Calculated properties

compound  symmetry  system  theory  remark  result  observed
RbScO2  P63/mmc  -  PET-OMAD-S (machine-learned potential)  -  average volume per atom 14.3 Å3/atom  volume = 14.63 Å³/atom (diffraction)
BaCuAs (001) surface  P2₁3, cubic  film 6.6 angstroms in thickness  HSE  -  calculated E_g (direct) 1.726 eV  -
EuAgP  P6₃/mmc, hexagonal  -  r²SCAN  -  G 38.8 GPa; Young's modulus of elasticity 97.3 GPa; negative ratio of transverse to axial strain 0.25; D_calc 7.27 g cm⁻³; K 61.8 GPa; universal elastic anisotropy index 0.31  -
SrCaLa2Co  P4/mmm  -  r²SCAN  -  Ca quadrupolar coupling constant C_Q (absolute value) 5.50 MHz; highest zero-field quadrupole resonance frequency of the Ca nuclei 1.18 MHz; principal EFG component V_zz at the La site -3.70 ×10²¹ V/m²; η_Q(La) 0.06; La quadrupolar coupling constant C_Q (absolute value) 18.4 MHz; highest zero-field quadrupole resonance frequency of the La nuclei 3.95 MHz  -
Ca₂PtGe₃  Cm, monoclinic  -  r²SCAN  -  intraband plasma frequency 2.93 eV; r.m.s. Fermi speed 5.25 ×10⁵ m/s; product of resistivity and mean free path 31.8 ×10⁻¹⁶ Ω m²; minimum unscreened plasma frequency 2.06 eV; largest intraband plasma frequency 3.53 eV; resistivity × MFP along the best axis 21.5 ×10⁻¹⁶ Ω m²  -
Li₅VO₄  P1̄, triclinic  -  HSE  -  calculated minimum vertical gap between the valence and conduction bands 3.23 eV  -
EuZn2Sb2  P-3m1  121Sb Mössbauer spectrum  r2SCAN+rVV10  -  δ(Sb) relative to InSb 1.33 mm/s; Mössbauer quadrupole coupling of antimony 2.75 mm/s; principal EFG component V_zz at the Sb site -6.27 ×10²¹ V/m²; η_Q(Sb) 0.00  -
NiPt  R3̄m, rhombohedral  -  GGA-PBEsol  -  current-weighted electron mean free path at 300 K 26 nm; net majority-spin polarisation of the electric current 58 %  -
CdSb₂  I4₁22, tetragonal  (110) in-plane biaxial strain of -0.75%  GGA-PBEsol  without LO-TO splitting  top zone-centre optical mode 172 cm-1  -
Ag2CdSnS4  Pc  Ag vacancy, site 2a at 0.26 0.33 0.75, in the growth that favours it most  r2SCAN+rVV10 with HSE06 band edges  -  midgap formation energy 0.67 eV  -
ScPaSe₄  C2/m, monoclinic  -  r2SCAN+rVV10  -  m_e* 5.20 m0  -
TlTaS3  Pnma  (001) surface, ending in S over Tl, from the bulk band edges  HSE  -  E_vac − E_CBM 4.69 eV  -
PS₃F  Pc, monoclinic  -  r2SCAN+rVV10  -  G 4.9 GPa; Young's modulus of elasticity 13.0 GPa; negative ratio of transverse to axial strain 0.32; D_calc 2.17 g cm⁻³; K 11.6 GPa; universal elastic anisotropy index 3.4  -
Hg2In2ZrCl6  C2/m  -  r2SCAN+rVV10  -  average Hg Bader charge 0.03 e; average In Bader charge 0.79 e; average Zr Bader charge 2.42 e; average Cl Bader charge -0.68 e  -
Zr₂Cu₂SnSiAs₂  P4̄m2, tetragonal  -  r²SCAN  -  4d-projected electron count per Zr site in the occupied bands 3.2; barycentre of the filled part of the Zr 4d band referenced to the Fermi energy -3.01 eV; 3d-projected electron count per Cu site in the occupied bands 9.7; barycentre of the filled part of the Cu 3d band referenced to the Fermi energy -3.75 eV; 5s-projected electron count per Sn site in the occupied bands 1.2; barycentre of the filled part of the Sn 5s band referenced to the Fermi energy -8.38 eV  -
amorphous Ta₀.₆Ba₀.₄O₁.₉  -  -  r2SCAN+rVV10  a learned potential made the glass; this method failed its lab check; its conductivities tend to be low  harmonic (Allen-Feldman) thermal conductivity at 600 K 0.538 W/(m·K)  -
In₃Ga₃AsSb₅  Pmm2, orthorhombic  -  r²SCAN  -  lattice parameter a 5.630 Å; length of lattice vector b 5.685 Å; unit-cell edge length c 9.390 Å; D_calc 6.837 g cm⁻³; mean distance to the closest neighbouring atom 2.896 Å  -
Na₂Hg(HF₂)F₄  Pnnm, orthorhombic  -  r2SCAN shifted to the HSE06 gap  -  calculated onset–gap separation (E_onset − E_gap) 1.19 eV; energy at which direct absorption first reaches 10 per micrometre 3.75 eV; linear absorption coefficient (direct transitions, 589 nm) 0.00 per μm; limiting efficiency of a 0.5-micrometre-thick solar cell based on the direct absorption spectrum 1.0 %  -
KMnCr₂O₈  P1̄, triclinic  -  r2SCAN+U  -  largest sphere-integrated spin magnetic moment 3.25 μB  -
Sr₂PrSbO₆  P2₁/c, monoclinic  at a temperature of 600 K  r²SCAN  -  phononic part of the thermal conductivity 1.5 W/(m·K); k_L (no isotope scattering) 1.5 W/(m·K); phonon thermal conductivity for a grain size of 100 nm 1.4 W/(m·K); lattice component of thermal diffusivity 0.57 mm²/s; C_V 2.62 MJ/(m³ K); heat-capacity-weighted phonon–phonon linewidth in per cent of frequency 7.2  -
Pb₅SnTe₆ (010) surface  C2/m, monoclinic  film 6.8 angstroms in thickness  r²SCAN  -  workfunction 4.22 eV  -
C₉H₇AgN₂  P2₁, monoclinic  V_H defect, Wyck. 2a, frac. coords. 0.45 0.34 0.78  r2SCAN+rVV10 with HSE06 band edges  -  E(0/-) - E_VBM 2.87 eV; E_CBM - E(0/-) 0.90 eV  -
Ir₄Si₅ (110) surface  P2₁/m, monoclinic  -  r2SCAN+rVV10  -  workfunction 4.86 eV  -
Eu2SiN2O2  P-3m1  at 2 GPa  GGA-PBEsol  -  electronic DOS in a window of about ±0.2 eV centered on the Fermi energy 1.451 states/eV per atom; spin polarisation near the Fermi level 99.65 %; largest atomic spin magnetic moment 6.010 μB  -
TbGa₂  P6/mmm, hexagonal  -  r²SCAN  -  average Tb Bader charge 1.53 e; average Ga Bader charge -0.76 e  -
Y3Ni2Si2  Pbcm  (100) surface  r²SCAN  -  workfunction 3.16 eV  -
ZrCrB₂  Amm2, orthorhombic  -  r²SCAN  -  ε″ (interband, 3 eV) 17; ε″ (interband, 5 eV) 12  -
Pr2Mn3Cu9As7  P-6  -  r²SCAN  -  abs. cross section per particle volume (small sphere in water, 400–700 nm) 12 μm²/μm³; abs. cross section per particle volume (small sphere in water, 700–1350 nm) 2.9 μm²/μm³  -
KH₂F₄  P1̄, triclinic  -  r2SCAN+rVV10  -  principal EFG component V_zz at the K site -0.51 ×10²¹ V/m²; η_Q(K) 0.55; K quadrupolar coupling constant C_Q (absolute value) 0.750 MHz; highest zero-field quadrupole resonance frequency of the K nuclei 0.394 MHz  -
MgO  -  -  HSE06+D3  -  highest vibrational frequency at Γ including longitudinal-transverse optical splitting 749 cm-1; ω_LO(Γ) 749 cm-1  zone-centre LO phonon = 725 cm⁻¹ (cubic)
GaMo4Se4S4  F-43m  -  r²SCAN  -  4s-projected electron count per Ga site in the occupied bands 1.0; centroid of the occupied Ga 4s PDOS (E_VBM = 0) -7.91 eV; 4p-projected electron count per Ga site in the occupied bands 1.8; 4d-projected electron count per Mo site in the occupied bands 5.1; centroid of the occupied Mo 4d PDOS (E_VBM = 0) -2.71 eV; 4p-projected electron count per Se site in the occupied bands 4.5  -
GaAl₃BP₅  R3m, rhombohedral  (0001) in-plane biaxial strain of +2%  r²SCAN  -  calculated E_g 1.02 eV  -